Computed values

| crystal | space group | system | experiment | theory | remark | volume [Å³ per atom] |
|---|---|---|---|---|---|---|
| germanous chloride | P-3m1 | - | - | r2SCAN+rVV10 | - | 25.4 |
| Ta8Co3NiAl12 | R-3m | - | - | DFT (PBEsol) | - | 14.4 |
| Hf2NbZn | P4/mmm | - | - | r2SCAN meta-GGA | - | 18.8 |
| Au7Co | Fm-3m | - | - | HISS | not the ground state | 17.1 |
| CaFeNiP2 | I-4m2 | - | - | r2SCAN meta-GGA | - | 14.8 |
| paramontroseite vanadium(IV) oxide | Pnma | - | volume 11.21 Å³/atom (diffraction) | PET-OMat-S (machine-learned potential) | doubtful: it relaxed to a cell whose proportions differ from the given one's by over 8% | 11.3 |
| Ag2ZnScF7 | Imm2 | - | - | r2SCAN meta-GGA | - | 14.0 |
| Ba3Hf2Se7 | Cmmm | - | - | r2SCAN+rVV10 | - | 29.1 |
| KCo3Ru4O12 | Im-3 | - | - | r2SCAN+U | - | 10.4 |
| C4H2O3 | P2_12_12_1 | - | volume 11.48 Å³/atom (130 K, diffraction) | r2SCAN+rVV10 | - | 10.8 |
| barium cobalt arsenate | R-3 | - | volume 13.08 Å³/atom (293 K, diffraction) | r2SCAN+U | - | 13.1 |
| Mg2Sc2Li | I4/mmm | biaxially strained by +1% in the (100) plane | - | SevenNet-0 (machine-learned potential) | - | 22.3 |
| TlTeS | P1 | - | - | r2SCAN+rVV10 | - | 30.1 |
| C3H7NO7Zn | P2_12_12_1 | - | volume 10.19 Å³/atom (293 K, diffraction) | r2SCAN+rVV10 | - | 9.8 |
| Be3Zn2SeTe4 | R3m | - | - | PET-OMAD-S (machine-learned potential) | - | 23.3 |
| YPd | Pnma | - | - | DFT (PBEsol) | doubtful | 21.5 |